## cubic AlP, at 6 GPa
rSCAN results
volume per atom: 19.3 A^3/atom

## gamma-MnO2 [C2/m], start: r²SCAN
spin-polarised G₀W₀@r2SCAN (with PBE+U's spin-orbit coupling added) results
spin–orbit-corrected G₀W₀(r²SCAN) bandgap: 1.53 eV
CBM spin splitting (G0W0+SOC, r²SCAN starting point): 0.21 eV
spin-orbit-corrected offset of the lowest empty d level above E$_{C}$ in single-shot GW starting from r2SCAN: 0.00 eV

## La5Mg [R32]
DFT-r2SCAN results
ΔE$_{f}$: -0.04 eV per atom

## SrPdAsP [Amm2]
DFT-r2SCAN results
density: 5.41 g/cc
formation energy with respect to competing phases: 3 meV per atom
atomization energy per atom: 3.96 eV per atom
electronic density of states at the Fermi level N(E$_{F}$): 0.16 per eV per atom

## C defect in 1e17 cm⁻³ doped Ga$_{21}$In$_{15}$N$_{36}$ of thickness 400 nm
VASP (PBE+U) results
defect level above the VBM: 0.6839 eV
open-circuit photovoltage: 1.50 V

## InAlN2 [P3m1], -2.4% biaxial strain in the (10-10) plane
DFT-PBE results
strain energy E$_{s}$: 14.76 meV per atom
avg. in-plane stress (+ = tension): -7.506 GPa

## Fr2AgBi [Cmcm]
r2SCANh results
net magnetization: 0.00 μB/atom

## P$_{4}$O$_{9}$ [Pm, No. 6], gap: own, wavelength: 589, thickness: 500
r2SCAN with independent particles and r2SCAN's gap, where absorption reaches 1 per μm results
remark: by direct transitions alone, 0.40 eV above the indirect gap
photon energy at which the absorption coefficient reaches 1 μm⁻¹: 4.44 eV

## Cs$_{2}$AgH$_{3}$ [P2$_{1}$/c, No. 14]
DFT-HSE06 results
HSE06 band gap: 3.14 eV

## Hf$_{2}$TiCo$_{4}$Sn [I4/mmm, No. 139]
DFT-r2SCAN results
density: 10.48 g/cc
formation energy with respect to competing phases: 52 meV per atom
atomization energy per atom: 5.30 eV per atom
electronic density of states at the Fermi level N(E$_{F}$): 0.38 per eV per atom

## ScBr$_{3}$ [Pm$\bar{3}$m, No. 221]
MS2 results
remark: doubtful
m$_{e}$*: 0.75 mₑ

## Sr$_{3}$Ir(CN)$_{3}$ [P6$_{3}$/m, No. 176]
DFT-r2SCAN results
net magnetization: 0.00 μB/atom

## Cs$_{2}$TeAt$_{6}$ [Fm$\bar{3}$m, No. 225]
r2SCAN+rVV10 results
ΔE$_{f}$: -0.79 eV per atom

## BiNb$_{2}$S$_{4}$ [R$\bar{3}$m, No. 166]
DFT-r2SCAN results
density: 5.90 g/cc
formation energy with respect to competing phases: 27 meV per atom
atomization energy per atom: 4.92 eV per atom
electronic density of states at the Fermi level N(E$_{F}$): 0.53 per eV per atom

## RbBaIrH6 [P63mc]
DFT-r2SCAN results
calculated smallest direct gap: 3.87 eV

## CuRhTe$_{2}$ [P$\bar{3}$m1, No. 164]
r2SCAN+rVV10 results
volume per atom: 20.1 A^3/atom

## Lu2BiSbO6 [R3]
r2SCAN+D4 results
density: 8.00 g/cc
formation energy with respect to competing phases: 121 meV per atom

## TaNbS [P4/nmm, No. 129], wavelength: 633, thickness: 10
r2SCAN, for the best-conducting or the mean polarisation results
energy of the lowest-lying plasmon mode for the most conducting or the mean polarization: 22.87 eV

## CoGe [Pm-3m]
DFT (LDA) results
bulk modulus B$_{0}$: 183 GPa

## Li$_{5}$Fe$_{3}$O$_{8}$ [P2/m, No. 10]
PBE+U results
calculated smallest direct gap: 0.69 eV

## NbZr$_{3}$N$_{4}$ [P4/mmm, No. 123]
DFT-r2SCAN results
volume per atom: 11.7 A^3/atom

## LiAgBr2 [Pmc21]
DFT-HSE06 results
calculated smallest direct gap: 3.73 eV

## rock-salt KCl [Fm$\bar{3}$m, No. 225]
DFT (LDA) results
remark: without LO-TO splitting
highest-frequency Γ mode without LO–TO splitting: 165 cm⁻¹
expt.: highest zone-centre phonon 145.4 cm⁻¹

## BeAs [P2$_{1}$/m, No. 11]
DFT-r2SCAN results
ΔE$_{f}$: -0.19 eV per atom

## P-Ti$_{3}$AlC, -2.25% biaxial strain in the (001) plane
DFT-PBEsol results
volume per atom: 13.7 A^3/atom

## Al$_{4}$N$_{3}$F$_{3}$ [C2, No. 5], (100) surface, 12.2 Å film
PBE0@PBE results
conduction band minimum below the vacuum level: 2.46 eV

## alpha-AlF$_{3}$, -3% biaxial strain in the (0001) plane
DFT-PBEsol results
remark: without LO-TO splitting
highest-frequency Γ mode without LO–TO splitting: 686 cm⁻¹

## LiRuAl$_{2}$ [Fm$\bar{3}$m, No. 225]
PET-OMAD-S (machine-learned potential) results
bulk modulus B$_{0}$: 118 GPa

## Zr$_{6}$CoSb$_{2}$ [P$\bar{6}$2m, No. 189], wavelength: 633, thickness: 10
DFT-r2SCAN results
b* value: 6
chroma: 7
solar absorption efficiency of a flat surface: 45 %
visible light transmission (VLT) at 10 nm film thickness: 24 %
spectral width of the hyperbolic region: 0.00 eV
reflectivity difference ΔR between polarisations at λ = 633 nm: 7 points

## GaYN$_{2}$ [P$\bar{4}$m2, No. 115]
PET-OMAD-S (machine-learned potential) results
remark: without LO-TO splitting
highest-frequency Γ mode without LO–TO splitting: 591 cm⁻¹

## ZrTiO4 [P2/c]
r2SCAN, of the electrons alone, at long wavelengths results
RI: 2.380
birefringence Δn: 0.165
expt.: ZrTiO4 (Pbcn): refractive index 2.2 (film, at 500 nm)

## Bi$_{2}$O$_{2}$S [I4/mmm, No. 139], on the lattice of Bi2O2Se
WC results
calculated direct gap E$_{g}$,dir: 1.501 eV